Calculated properties

formula; space group; system; method; remark; result; measured
Ti2NbVN4; Cmmm; -; PBE; -; density of states N(E) averaged over approximately EF ± 0.2 eV 0.509 states/eV per atom; -
TiS; P4/nmm; -; GFN1-xTB (tight binding); -; "density of states N(E) averaged over approximately EF ± 0.2 eV 4.363 states/eV per atom; average electron speed at the Fermi level 0.643 10⁵ m/s; second-order elastic constant C11 95.63 GPa; second-order elastic constant C12 74.02 GPa; second-order elastic constant C13 86.82 GPa; second-order elastic constant C33 184.1 GPa"; -
Mn3Ir; P63/mmc; (10-10) surface, slab thickness = 8.9 Å; RPBE; doubtful; density of states N(E) averaged over approximately EF ± 0.2 eV 1.002 states/eV per atom; -
cubic ZrN; -; +3.6% (001) biaxial strain; LDA+SOC; -; "density of states N(E) averaged over approximately EF ± 0.2 eV 0.344 states/eV per atom; average electron speed at the Fermi level 9.801 10⁵ m/s"; -
Heusler VFe2Al; -; -; LDA; doubtful: the average over energy may be far from the value at the Fermi level itself, and can even change the other way; density of states N(E) averaged over approximately EF ± 0.2 eV 0.121 states/eV per atom; -
TiN; Fm-3m; in the unit cell of TiC; LDA; -; "density of states N(E) averaged over approximately EF ± 0.2 eV 0.430 states/eV per atom; average electron speed at the Fermi level 6.958 10⁵ m/s; Hill shear modulus 179.2 GPa; E_VRH 431.8 GPa; second-order elastic constant C11 513.5 GPa; second-order elastic constant C12 108.6 GPa"; "unstrained TiN (Fm-3m): shear modulus 173 GPa (Brillouin scattering), Young's modulus 343 GPa; unstrained TiN (cubic, Fm-3m): C11 631 GPa, C12 165 GPa"
MgB2; P6/mmm; on the lattice of YB2; PBE; -; "density of states N(E) averaged over approximately EF ± 0.2 eV 0.266 states/eV per atom; average electron speed at the Fermi level 7.728 10⁵ m/s"; -
hcp Hf; -; -; PBEsol; -; "density of states N(E) averaged over approximately EF ± 0.2 eV 0.797 states/eV per atom; direction-averaged Drude plasma frequency 4.240 eV; free-carrier plasma energy in the ab plane 4.153 eV; c-axis unscreened plasma energy 4.408 eV; bulk resistivity × MFP, directional mean 13.56 10⁻¹⁶ Ω m²; basal-plane ρλ 15.09 10⁻¹⁶ Ω m²"; -
Y2B; R-3m; -; r2SCAN+rVV10; -; "density of states N(E) averaged over approximately EF ± 0.2 eV 1.756 states/eV per atom; average electron speed at the Fermi level 1.591 10⁵ m/s"; -
ZrIrSi3; I4mm; -; r2SCAN+rVV10; -; density of states N(E) averaged over approximately EF ± 0.2 eV 0.350 states/eV per atom; -
WMoCSi; P3m1; -; WC; -; "density of states N(E) averaged over approximately EF ± 0.2 eV 0.346 states/eV per atom; average electron speed at the Fermi level 4.384 10⁵ m/s"; -
LaAgSb2; P4/nmm; P = 2 GPa; PBEsol; doubtful; density of states N(E) averaged over approximately EF ± 0.2 eV 0.271 states/eV per atom; -
Mo; Im-3m; -; PBEsol; -; "density of states N(E) averaged over approximately EF ± 0.2 eV 0.601 states/eV per atom; average electron speed at the Fermi level 8.260 10⁵ m/s; direction-averaged Drude plasma frequency 8.870 eV; bulk resistivity × MFP, directional mean 5.811 10⁻¹⁶ Ω m²"; "plasma energy 7.2 eV (295 K, Drude fit); Mo (Im-3m): product of resistivity and mean free path 7.7 10⁻¹⁶ Ω m² (film, 295 K, by Fuchs' model, Fuchs-Sondheimer fit of resistivity against thickness)"
ScZn; Fd-3m; in the unit cell of LiZn; WC; -; "density of states N(E) averaged over approximately EF ± 0.2 eV 1.767 states/eV per atom; average electron speed at the Fermi level 1.973 10⁵ m/s"; -
TaS2; -; isolated sheet, parallel-stacked bilayer with S directly above non-interfacial S; r2SCAN+D3(BJ); -; "density of states N(E) averaged over approximately EF ± 0.2 eV 0.512 states/eV per atom; interlayer binding energy of the bilayer 0.452 J/m²"; -
CsCl-type MgRh; Pm-3m; -; PBE; doubtful; "density of states N(E) averaged over approximately EF ± 0.2 eV 0.643 states/eV per atom; average electron speed at the Fermi level 5.713 10⁵ m/s"; -